At the r2SCAN level, orthorhombic perovskite NaMnF3 shows a theoretical least direct gap of 3.24 eV.
At the HSE06 level, Na4HgP2 (space group R-3m, #166) shows a theoretical least direct gap of 1.76 eV, a density of 3.19 g/cm³ and an energy above competing phases of -38 meV/atom.
At the HSE06 level, KCu3O4 (space group P4/mmm, #123) shows a theoretical least direct gap of 2.85 eV.
At the HSE06 level, CdI2 (space group R-3m, #166) shows a theoretical least direct gap of 3.39 eV. In the lab, CdI2 (P63mc) shows a smallest direct gap of 3.8 eV (at an unstated temperature, by optical reflectivity, on a single crystal).
At the HSEsol level, Na3PSe4 (space group P-43m, #215) shows a theoretical least direct gap of 3.63 eV, a density of 1.95 g/cm³ and an energy above competing phases of 48 meV/atom.
According to HSE06, Rb6OTe2 (space group P-31m, #162) has a theoretical least direct gap of 1.85 eV.
According to HSE06, Tl2S (space group Fd-3m) has a theoretical least direct gap of 0.75 eV. Experimentally, Tl2S (R-3) has a band gap of 1.0 eV (approximate).
At the HSE06 level, RhAsO4 (space group Cmcm, #63) shows a theoretical least direct gap of 2.08 eV.